r²SCAN run on Cs2NaCd3 (P6_3/mmc, no. 194), non-spin-polarized finished: calculated bandgap = 0.00 eV
PBE run on RuCoSn2 (P21), -1% biaxial strain in the (010) plane finished: cell volume per atom = 16.8 A^3/atom
PBE run on rock-salt BaSe (Fm-3m, no. 225) (remark: without LO-TO splitting) finished: highest-frequency Γ mode without LO–TO splitting = 100 1/cm [observed: highest zone-centre phonon 100 cm⁻¹ (infrared reflection TO mode)]
r2SCAN, of the electrons alone, at long wavelengths run on TlLuS2 (R-3m, no. 166) finished: linear birefringence = 0.134
PBEsol run on TiRuRhAl (P4mm, no. 99) finished: Hill-averaged shear modulus GH = 109.0 GPa, aggregate Young's modulus Y (VRH) = 280.9 GPa, elastic tensor component C11 = 351.1 GPa, elastic tensor component C12 = 176.9 GPa, elastic tensor component C13 = 133.9 GPa, elastic tensor component C33 = 402.5 GPa
HSE06 run on Li4(CN2)F2 (Pmna, no. 53) finished: static relative permittivity = 5.2
PBEsol run on AuCu2In (P-3m1, no. 164) finished: Hill-averaged shear modulus GH = 25.78 GPa, aggregate Young's modulus Y (VRH) = 72.00 GPa, elastic tensor component C11 = 127.1 GPa, elastic tensor component C12 = 99.76 GPa, elastic tensor component C13 = 105.0 GPa, elastic tensor component C33 = 198.3 GPa
r²SCAN run on Sr2Cu(OH)6 (P21/c) finished: ρ_calc = 3.98 g/cc, formation energy with respect to competing phases = -12 meV atom⁻¹, cohesive energy = 4.22 eV per atom
r²SCAN run on LiNdO2 (Pmmn, no. 59) finished: ρ_calc = 6.09 g/cc
r²SCAN run on BaPtF4 (I4/mcm) finished: net magnetic moment μ = 0.00 Bohr magnetons per atom
DD-RSH-CAM run on NaSmSe2 (R-3m, no. 166) (remark: 4f levels left out) finished: calculated bandgap difference (lowest direct − fundamental, DD-RSH-CAM) = 0.93 eV
r2SCAN+rVV10 run on LaFe2Ge2 (I4/mmm, no. 139) finished: Vzz(La) = -2.73 10²¹ V/m², EFG asymmetry parameter η at La = 0.00, highest ¹³⁹La NQR frequency = 2.92 MHz
RPBE run on ordered Sn0.75Si0.25C (P-43m, no. 215) finished: cell volume per atom = 15.2 A^3/atom
r²SCAN run on BaBi2Sb2O9 (I4/mmm, no. 139) finished: effective mass of electrons = 0.43 m0
strained cells' stresses (r2SCAN+rVV10) run on ordered GeTe0.5Se0.5 (R3m, no. 160), temperature: 600, bands: hse06, carriers: holes, doping: 19 finished: longitudinal modulus M passed to AMSET = 74 GPa
rSCAN run on ScH2 (Fm-3m, no. 225), in the LuH2 lattice finished: electronic density of states near the Fermi level (within about 0.2 eV) = 0.257 states/eV per atom, average vF = 5.346 10⁵ m/s